Computed values

HSE06 run on In2PaNbO8 (space group Cmmm) finished: calculated minimum direct energy gap = 4.20 eV, calculated Eg (with SOC) = 4.07 eV, calculated direct gap Eg,dir with spin-orbit coupling included = 4.07 eV
r2SCAN run on LaNbO4 (space group Cmc21) finished: calculated minimum direct energy gap = 3.60 eV; vs experimental value: LaNbO4 (monoclinic fergusonite, C2/c): band gap = 4.35 eV (powder, UV-vis diffuse reflectance)
HSE06 run on CsRbGd2Te4 (space group P-6m2) finished: calculated minimum direct energy gap = 1.99 eV, calculated Eg (with SOC) = 1.73 eV
HSE06 run on PbVOF5 (space group Pbcm) finished: calculated minimum direct energy gap = 3.65 eV, calculated Eg (with SOC) = 3.63 eV, calculated direct gap Eg,dir with spin-orbit coupling included = 3.63 eV
HSE06 run on NiTiO3 (space group P1) finished: calculated minimum direct energy gap = 2.98 eV
HSE06 run on C20H24CdCl2N8 (space group P-1) finished: calculated minimum direct energy gap = 3.78 eV, calculated Eg (with SOC) = 3.77 eV
HSE06 run on C11H9ClCuN9 (space group P2_1/m) finished: calculated minimum direct energy gap = 0.42 eV
r2SCAN+U run on Lu2NiO4 (space group P-1) finished: calculated minimum direct energy gap = 3.36 eV
HSE06 run on wurtz-stannite Ag2HgGeS4 (space group Pmn2_1) finished: calculated minimum direct energy gap = 1.35 eV
HSE06 run on Ba3(AsO4)2 (space group R-3m) finished: calculated minimum direct energy gap = 6.49 eV
HSE06 run on Co2Fe3Cr(PO4)6 (space group R3) finished: calculated minimum direct energy gap = 0.89 eV
HSE06 run on Ru2Ge3 (space group Pbcn) finished: calculated minimum direct energy gap = 0.86 eV, calculated Eg (with SOC) = 0.86 eV, volumetric mass density = 9.34 g cm⁻³, energy relative to competing phases = -89 meV per atom; vs experimental value: band gap = 0.52 eV (low-temperature, thermal gap), band gap = 0.52 eV (orthorhombic, resistivity vs temperature), density = 9.23 g/cm³ (orthorhombic)
HSE06 run on CsPrCr2O8 (space group P-3m1) (remark: 4f levels left out) finished: calculated minimum direct energy gap = 4.10 eV
r2SCANh run on Hg2Zn3S5 (space group C2) finished: calculated minimum direct energy gap = 1.87 eV, calculated Eg (with SOC) = 1.86 eV, volumetric mass density = 5.77 g cm⁻³, energy relative to competing phases = 19 meV per atom
HSE06 run on RuTeSe (space group P213) finished: calculated minimum direct energy gap = 1.50 eV, volumetric mass density = 8.70 g cm⁻³, energy relative to competing phases = 13 meV per atom
HSE06 run on ZnGa2SnN4 (space group Pc) finished: calculated minimum direct energy gap = 2.14 eV
HSE06+D3 run on chalcopyrite LiAlTe2 finished: calculated minimum direct energy gap = 2.94 eV, calculated Eg (with SOC) = 2.69 eV, volumetric mass density = 4.29 g cm⁻³, energy relative to competing phases = -49 meV per atom
r2SCAN+U+rVV10 run on CoHF3 (space group P21/c) finished: calculated minimum direct energy gap = 3.87 eV
r2SCAN+rVV10 run on NpI2F (space group R3m) finished: calculated minimum direct energy gap = 1.66 eV, calculated Eg (with SOC) = 1.46 eV
HSE06 run on CsInSnBr6 (space group P312) finished: calculated minimum direct energy gap = 3.17 eV, calculated Eg (with SOC) = 2.87 eV, calculated direct gap Eg,dir with spin-orbit coupling included = 3.12 eV
HSE06 run on GdBi2O4At (space group P4/mmm) finished: calculated minimum direct energy gap = 1.81 eV
HSEsol run on Ag3PO4 (space group P-43n) finished: calculated minimum direct energy gap = 1.83 eV
HSE06 run on KRuHCl6 (space group P-1) finished: calculated minimum direct energy gap = 1.71 eV
HSE06 run on LuCrF6 (space group Fm-3m) finished: calculated minimum direct energy gap = 6.06 eV
HSE06 run on Lu2Hf2O7 (space group C2/m) finished: calculated minimum direct energy gap = 5.27 eV, volumetric mass density = 10.05 g cm⁻³; vs experimental value: Lu2Hf2O7 (defect-fluorite, Fm-3m): density = 9.95 g/cm³
r2SCAN+rVV10 run on KTl2NdI6 (space group R3) (remark: 4f levels left out) finished: calculated minimum direct energy gap = 3.29 eV, calculated Eg (with SOC) = 3.06 eV, calculated direct gap Eg,dir with spin-orbit coupling included = 3.10 eV
HSE06 run on Li14P2O3N6 (space group P-3) finished: calculated minimum direct energy gap = 5.33 eV, calculated Eg (with SOC) = 5.19 eV
HSE06 run on Li2MnSnCl6 (space group R3) finished: calculated minimum direct energy gap = 4.38 eV, calculated Eg (with SOC) = 4.17 eV
HSE06 run on C14H16O8S (space group P2_1) finished: calculated minimum direct energy gap = 5.02 eV, calculated Eg (with SOC) = 5.02 eV
r2SCAN run on AgPdF6 (space group Cc) finished: calculated minimum direct energy gap = 0.72 eV
HSE06 run on C24H24CuN6O8S2 (space group P-1) finished: calculated minimum direct energy gap = 2.56 eV
HSE06 run on PuP2IO8 (space group C2/m) finished: calculated minimum direct energy gap = 1.59 eV